First-principles data

RbBiO₂(110) surface (C2/c, no. 15); DFT (r2SCAN); surface energy 0.26 J/m^2
I-Cu2WS4 (I-42m); hybrid DFT (HSE06); calculated bandgap 2.48 eV [expt.: optical gap = 2.1 eV (roughly, at an unstated temperature, by diffuse reflectance, on a powder)]
C2/c Bi2Se3O10(110) on Fm-3m ThO2(111); r2SCAN+rVV10; ideal work of separation 0.55 J/m^2; shortest interatomic distance across the interface 2.11 angstrom; interface dipole 0.62 eV
Rb₂CuRhBr₆ (P-3m1, no. 164); r2SCAN+rVV10; volume 28.1 Å^3/atom
MgOsO4 (Cmmm); DFT (r2SCAN); hole mass parallel to the c-axis 0.56 m₀; hole effective mass along a 8.8 m₀; b-axis hole effective mass 13 m₀
copper(II) selenite (C2/m, no. 12); r2SCAN+rVV10; in-plane electron effective mass 5.0 m₀; density of states effective mass for electrons 7.2 m₀; conduction band effective density of states Nc at 300 K 4.8e+20 cm^-3; splitting between the lowest CB and the next like-spin CB 0.07 eV; mh* 6.6 m₀; hole eff. mass (in-plane) 4.8 m₀
Sr2Pd8P (Amm2); DFT (r2SCAN); real part of the dielectric function at 633 nm -3.6; imaginary dielectric function ε2(633 nm) 20
K₂Pu₂VS₆ (C2/m, no. 12); r2SCAN+rVV10; current spin polarisation P 100 %
Mg2CdZn2Te5 (C2); DD-RSH-CAM with spin-orbit coupling; calculated bandgap 2.76 eV
IrCo₄ (C2/m, no. 12); DFT (r2SCAN); average DOS within approximately ±0.4 eV of the Fermi level 0.931 states/eV per atom; degree of spin polarisation around EF -56.25 %; maximum atom-resolved spin moment 1.906 μB
Ba₃ZrS₅ (I4/mcm, no. 140); r2SCAN+rVV10; effective mass of conduction electrons within the a–b plane 1.8 m₀; electron effective mass along the c axis 0.87 m₀
Zr2Pd9Cu (P4/mmm); DFT (r2SCAN); average net Bader charge per Zr atom 1.82 e; average net Bader charge per Pd atom -0.43 e; average net Bader charge per Cu atom 0.26 e